DFT results

DFT-PBEsol gives Zr2Ir6B in Fm-3m a volume per atom of 14.4 A^3/atom.
DFT-r2SCAN gives PuRu3C in Pm-3m a density of states at the Fermi level of 0.43 per eV per atom.
r²SCAN+rVV10 predicts that TlMnNbTe3 in P21/m has a density of states at the Fermi level of 0.21 per eV per atom.
MS1 predicts that LaCd₂SiN in Cmcm has a volume per atom of 19.8 A^3/atom.
r²SCAN+rVV10 gives C8H11NO3S2 in P-1 an elastic constant C45 of 0.4 GPa, an elastic constant C46 of 0.5 GPa and an elastic constant C56 of 1.0 GPa.
DFT-r2SCAN gives RuPO₄ in Cmcm an elastic constant C11 of 335 GPa, an elastic constant C12 of 99.5 GPa, an elastic constant C13 of 139 GPa, an elastic constant C22 of 159 GPa, an elastic constant C23 of 70.8 GPa and an elastic constant C33 of 211 GPa.
DFT-r2SCAN gives Ba₂AgF₈ in Immm an E_above_hull of 40 meV atom⁻¹, an E_coh of 4.01 eV/atom and a mass density of 5.26 g/cc.
In the lab, Pt2Si (I4/mmm) shows a volume of 15.49 Å³/atom (diffraction). DFT-r2SCAN gives α-Pt₂Si a volume per atom of 15.4 A^3/atom.
DFT-r2SCAN predicts that Ru3Ir5 in Pmm2 has a wavelength of the reflectance dip of 630 nm and a dip reflectance of 65 %.
DFT-r2SCAN predicts that Zn₄P₆ON₁₂ in I4̄3m has a r2SCAN gap without SOC of 3.52 eV.
DFT-r2SCAN predicts that Ca₃Zn₃Al in Cmcm has an ω_p of 3.5 eV, a v_F,rms of 0.45 ×10⁶ m/s, a logarithmic moment ω_ln of the Eliashberg function of 15 meV, a ħω̄_2 of 17 meV, a λ⟨ω²⟩ of 100 meV² and a λ-weighted median phonon energy of 15 meV.
DFT-HSE06 predicts that Ru at an interstitial site (Ru_i) in InGaZnO4 glass (averaged over sites) (remark: this method failed its lab check; a learned potential made the glass) has an ε(+2/+3) − E_v of 2.06 eV and an E_c − ε(+2/+3) of 0.63 eV.
HSE06+SOC predicts that the junction between InGaAs (50% In) and InAlP (81.25% In), coherently strained to (001)-oriented In₀.₃₇₅Ga₀.₆₂₅As has a conduction band discontinuity ΔE_c (positive if higher in In₀.₈₁₂₅Al₀.₁₈₇₅P) of 0.510 eV, a valence band discontinuity ΔE_v (positive if higher in In₀.₅Ga₀.₅As) of 0.594 eV, a calculated energy gap of In₀.₅Ga₀.₅As of 0.708 eV and a calculated energy gap of In₀.₈₁₂₅Al₀.₁₈₇₅P of 1.81 eV.
In the lab, Ca2N (R-3m) shows a = 3.62 Å. PBE+D3 gives Ca2N in R-3m a unit-cell edge length a of 3.562 angstrom and a unit-cell parameter c of 18.780 angstrom.
DFT-r2SCAN predicts that YPd₃ in P6₃/mmc has an occupation n_4d per Y atom of 1.9, an E_F-referenced center of mass of the occupied Y 4d partial DOS of -2.72 eV, an occupation n_4d per Pd atom of 9.4 and an E_F-referenced center of mass of the occupied Pd 4d partial DOS of -2.63 eV.
DD-RSH-CAM with spin-orbit coupling predicts that CuZn2AlTe4 in I-4 has a calculated VBM–CBM gap of 2.22 eV.